Computed values

HSE06 gives RbScO2 (space group P-3m1, #164) a calculated least direct gap of 5.24 eV and a density of 4.57 g/cm³.
HSE06 gives MgAl3GeS5 (space group P-3m1) a calculated least direct gap of 1.11 eV.
HSE06 gives LaWN3 (space group C2/c) a calculated least direct gap of 3.45 eV. In the lab, LaWN3 (R3c) shows a smallest direct gap of 2.2 eV (powder).
HSE06 predicts that zinc nitride (space group Pn-3m, #224) has a calculated least direct gap of 0.13 eV and a density of 6.29 g/cm³. Measurements on Zn3N2 (cubic, Ia-3) find a band gap of 1.23 eV (film) and a density of 6.22 g/cm³ (298 K).
HSE06 predicts that IrPSe (space group Pca21) has a calculated least direct gap of 2.84 eV.
PBE predicts that HoCrN3 (space group C2/c, #15) (remark: 4f levels left out) has a calculated least direct gap of 1.53 eV.
r²SCAN gives Ca2PtRhO6 (space group C2/m, #12) a calculated least direct gap of 0.29 eV.
HSE06 gives Th2TeSe5 (space group Pm, #6) a calculated least direct gap of 1.54 eV.
HSE06 gives Sr2(BH4)I3 (space group P3m1, #156) a calculated least direct gap of 5.06 eV.
HSE06 predicts that ferroselite (iron diselenide) has a calculated least direct gap of 2.20 eV.
r2SCANh gives SrZnOSe (space group P63mc, #186) a calculated least direct gap of 3.27 eV, a density of 5.00 g/cm³ and an energy above competing phases of 10 meV/atom.
HSE06 gives In3GaBr4 (space group Pmm2, #25) a calculated least direct gap of 1.61 eV.
HSE06 predicts that LuAP (space group R3c, #161) has a calculated least direct gap of 7.01 eV.
r2SCAN+U predicts that CsFeF6 (space group R-3, #148) has a calculated least direct gap of 2.67 eV.
HSE06 predicts that Pb6Te5I2 (space group P-1, #2) has a calculated least direct gap of 1.55 eV.
HSEsol predicts that Zr4I5Br3 (space group Cm, #8) has a calculated least direct gap of 0.89 eV, a density of 5.66 g/cm³ and an energy above competing phases of 16 meV/atom.
HSE06 gives RbTi2F9 (space group C2/c, #15) a calculated least direct gap of 7.04 eV.
HSE06 gives RaThBr6 (space group P42/mcm, #132) a calculated least direct gap of 5.09 eV.
HSE06 gives Pt2SeBr2 (space group I-4m2) a calculated least direct gap of 2.28 eV.
HSE06 gives defect chalcopyrite HgAl2Se4 a calculated least direct gap of 2.41 eV and a calculated band gap with spin-orbit coupling of 2.27 eV.
HSE06 predicts that CsIrSe2 (space group R-3m, #166) has a calculated least direct gap of 2.12 eV.
HSE06 predicts that CsYMo2O8 (space group P-3m1, #164) has a calculated least direct gap of 5.58 eV.
HSE06 gives Sr4CaO5 (space group I4/m, #87) a calculated least direct gap of 4.97 eV, a density of 4.75 g/cm³ and an energy above competing phases of 18 meV/atom.
HSE06 gives KSn2Cl5 (space group I4/mcm, #140) a calculated least direct gap of 3.84 eV.
r2SCAN+rVV10 gives rubidium iodide (space group P63/mmc, #194) a calculated least direct gap of 4.14 eV. Experimentally, RbI (rocksalt, Fm-3m) has a band gap of 6.1 eV.
HSE06 predicts that Mg2BeSe3 (space group Cmc21, #36) has a calculated least direct gap of 3.95 eV.
HSE06 gives Pt4Se3Cl2 (space group Pmmm, #47) a calculated least direct gap of 1.38 eV.
r2SCAN0 predicts that BeHBO3 (space group P1, #1) has a calculated least direct gap of 10.23 eV, a density of 2.81 g/cm³ and an energy above competing phases of 55 meV/atom.
HSE06 predicts that RbAuCl2 (space group C2/m, #12) has a calculated least direct gap of 5.02 eV.
HSE06 gives RbBa2IO6 (space group Fm-3m, #225) a calculated least direct gap of 4.96 eV.
HSE06 gives germylrubidium (space group R3m, #160) a calculated least direct gap of 3.65 eV.
r2SCANh predicts that β-lead(II) fluoride has a calculated least direct gap of 5.82 eV and a density of 7.88 g/cm³. Experiment gives it a band gap of 5.84 eV (298 K, reflectance) and a density of 7.68 g/cm³ (cubic).